Crystal  Symmetry  Case  Functional  Remark  Result  lab value
RhVO4  P21212  -  Meep, on r2SCAN+U with the gap of HSE06  -  ER of the wire-grid polarizer (WGP) at 365 nm 19.7 dB; transmission of the wire grid at 365 nm 67 %  -
Ga4Cr2O9  P-3c1  -  r2SCAN+U  -  mean net atomic charge of Ga from Bader analysis 2.00 e; mean net atomic charge of Cr from Bader analysis 1.87 e; mean net atomic charge of O from Bader analysis -1.31 e  -
Au₂GaMn  Fm3̄m  -  r2SCAN  -  lowest Γ-point phonon frequency excluding acoustic modes (imaginary reported as negative) 75.30 1/cm  -
ordered Mg₀.₂₅Zn₀.₇₅Se  Cc  -  PET-OMAD-S (machine-learned potential)  -  transverse wave speed c_T in a polycrystalline solid 2.161 km s⁻¹; elastic Debye temperature θ_D 252.5 K  -
AsCrTi  P6̄2m  (101̄0) face, terminated by Ti over As  r2SCAN  -  half the trace of the surface stress tensor (tensile positive) 1.4 N/m  -
MgNY₂Zr  P4/mmm  -  r2SCAN  -  interband part of Im ε(ω) at a photon energy of 0.5 eV 21; interband part of Im ε(ω) at a photon energy of 0.75 eV 23; interband part of Im ε(ω) at a photon energy of 1 eV 21; interband part of Im ε(ω) at a photon energy of 1.25 eV 13; interband part of Im ε(ω) at a photon energy of 1.5 eV 15; interband part of Im ε(ω) at a photon energy of 2 eV 14  -
Cu₂Pd₃Zr₂  C2/m  -  r2SCAN  -  CIELAB lightness L* 75; a* 3; CIE b* -1; chroma (C*_ab) 3  -
AlP₃Sr₃  Cmce  substitutional O impurity at the P site, crystallographic site 8f, atomic coordinates (0, 0.21, 0.4)  HSE06  further charges may be stable  E(+/-) - E_VBM 1.76 eV; E_CBM - E(+/-) 0.04 eV  -
amorphous HfO2 on GaN  -  -  r2SCAN with hybrid band edges  a learned potential made the glass; this method failed a lab check: barrier for electrons  electron injection barrier 2.06 eV  the interface of GaN with HfO2: conduction band offset 1.7 eV (HfO2's edge is the higher, ALD HfO2, XPS)
CaMnO₆Si₂  C2/c  -  r2SCAN+U  -  largest atom-resolved magnetic moment 4.22 Bohr magnetons; magnetization 0.00 T; energy gain of the FM state over the most stable alternative spin configuration -8.6 meV per magnetic atom  -
CoPdSb4  P2/m  -  r2SCAN  -  density of states at the Fermi level 0.25 per eV per atom  -
SrAg5  P6/mmm  (10-10) surface, ending in Ag over 2 Ag and, on the other side, ending in SrAg over Ag  r2SCAN  -  surface energy averaged over both terminations 0.81 J/m^2; isotropic part of the mean tensile surface stress 0.8 N/m  -
Au₂RhSc  I4̄m2  -  r2SCAN  -  d_NN(Rh–Au) 2.87 angstrom; d_NN(Sc–Au) 2.87 angstrom; d_NN(Sc–Rh) 2.87 angstrom  -
Cs₆MnTe₄  P6₃mc  -  r2SCAN+rVV10  -  magnetization 0.11 T  -
Ni₃Zr  Pmmn  -  r2SCAN  -  volume 12.9 A^3/atom  Ni3Zr (P63/mmc): volume 13.27 Å³/atom (diffraction)
B3As2Sb  Imm2  +2.4% biaxial strain in the (010) plane, other dimensions held  PBEsol  -  lowest Γ-point phonon frequency excluding acoustic modes (imaginary reported as negative) 138.4 1/cm  -
As₄Pd₄VZr₂  Pm  -  r2SCAN  -  ħω_p 1.23 eV; rms electron group velocity at E_F 1.64 ×10⁵ m/s; product of electrical resistivity ρ and carrier mean free path λ 64.0 ×10⁻¹⁶ Ω m²; lowest free-carrier plasma energy 0.85 eV; largest principal value of ω_p 1.71 eV; ρλ product along the best axis 36.9 ×10⁻¹⁶ Ω m²  -
C₂Cs₄I₁₃Pr₆  I4₁/amd  -  r2SCAN+rVV10  -  EFG tensor eigenvalue V_zz for Cs 3.04 ×10²¹ V/m²; Cs-site field-gradient asymmetry parameter 0.90; size of the Cs NMR quadrupolar coupling C_Q 0.252 MHz; maximum cesium nuclear quadrupole resonance (NQR) frequency 0.049 MHz; EFG tensor eigenvalue V_zz for C -2.81 ×10²¹ V/m²; C-site field-gradient asymmetry parameter 0.03  -
Ge–ZnSe₀.₅₆₂₅S₀.₄₃₇₅ heterointerface, coherently strained to (110)-oriented Ge  -  -  HSE06 + SOC  this method failed a lab check: barrier for electrons  E_c(ZnSe0.5625S0.4375) - E_c(Ge) 0.011 eV  -
CaNNbO₂  Pmc2₁  -  DD-r2SCANH with spin-orbit coupling  -  calculated band gap 3.12 eV  CaNNbO2 (Pnma): optical gap 1.9 eV (powder, diffuse reflectance onset)
ordered Cd₀.₅Zn₀.₅S₀.₈₇₅Se₀.₁₂₅  P3m1  at the lattice parameters of Mg₄Zn₄S₇Se  DD-RSH-CAM  -  calculated band gap 2.48 eV  -
AsBi₂Mg₆N  Fm3̄m  electron carriers  r2SCAN + SOC  The undoped crystal's own electrons and holes change the coefficient by 10 μV/K or more up to 10¹⁸ per cm³ at 900 K, and the second set's often at heavier doping and lower temperature too. Those values hang on the gap, and on giving electrons and holes the same relaxation time. r2SCAN usually makes a gap too narrow. HSE06 gives these bands a gap of 0.39 eV  maximum S²σ/τ at room temperature 9.4 ×10¹⁰ W/(m K² s); maximum S²σ/τ at 600 K 31 ×10¹⁰ W/(m K² s); maximum S²σ/τ at 900 K 58 ×10¹⁰ W/(m K² s)  -
B₂K₂Se₇  C2/c  (111̄) face  r2SCAN  -  surface formation energy 0.13 J/m^2  -
Ga5AlAs6  C222  -  PBEsol  doubtful  direction-averaged optical dielectric constant 13.11; directionally averaged lattice thermal conductivity κ_L at room temperature 26.37 W/(m·K); directionally averaged lattice thermal conductivity at room temperature without isotope scattering 26.72 W/(m·K); n_avg (long-wavelength limit, mean over directions) 3.620  -
ordered Hg₀.₅Zn₀.₅Te  Pmn2₁  -  HSE06 + SOC  -  carrier concentration n = p in the undoped material at 600 K 5.2e+15 cm^-3; carrier concentration n = p in the undoped material at 900 K 1.2e+17 cm^-3  -
CrF₈H₂Na₂  C2/m  -  r2SCAN+U  -  formation energy -2.54 eV/atom  -
ordered Sr₀.₅Ca₀.₅AuGe  P3̄m1  -  r2SCAN  -  mean net atomic charge of Sr from Bader analysis 1.44 e; mean net atomic charge of Ca from Bader analysis 1.46 e; mean net atomic charge of Au from Bader analysis -1.07 e; mean net atomic charge of Ge from Bader analysis -0.38 e  -
ordered LiCl₀.₅I₀.₅  I4̄2d  (001)-plane biaxial strain: -1.5%  PBEsol  without LO-TO splitting  top zone-centre optical mode 394 1/cm  -
BaHfTe₃  R3̄c  -  PBEsol  -  formation energy -1.11 eV/atom  -
KGdBeF6  P21/m  -  r2SCAN  -  d_NN(Be–F) 1.53 angstrom; d_NN(Gd–F) 2.28 angstrom; d_NN(K–F) 2.74 angstrom  -
Bi₃Rb₃SSe₃Te₂  Cm  -  PBEsol+D3  -  average electron effective mass 0.17 m_0  -
PbMgHg2F8  P2/m  -  r2SCAN  -  electron DOS effective mass 2.8 m_0; effective conduction band density of states (300 K) 1.2e+20 cm^-3; gap to the next-higher conduction band 1.31 eV; effective mass (holes) 2.8 m_0; valence-band density-of-states effective mass 4.3 m_0; effective density of states for holes at room temperature 2.3e+20 cm^-3  -